Crystal & Space group & Method & DMFT optical spectral weight below 0.5 eV relative to band theory [%] & Daylight transmittance of a 10 nm film of the metal from dynamical mean-field theory [%] & α_sol (flat surface, DMFT) [%] & Optical absorption coefficient α at λ = 5000 nm (DMFT) [per μm] & R(5000 nm) from DMFT [%] & Band gap in the paramagnetic state (DMFT optics) [eV] & experiment \\
\hline
monoclinic HfN5Ti3 & Cm & r2SCAN+DMFT at 600 K with no U on the anions & 95 & 59 & 66 & 25.1 & 87 & 0.0 & - \\
γ-Ti3O5 & C2/c & r2SCAN+DMFT at 600 K with no U on the anions & 82 & 88 & 69.7 & 20.4 & 80 & 0.0 & Ti3O5 (C2/m): band gap 0.3 eV (single crystal, 295 K, onset of optical conductivity from polarized reflectivity) \\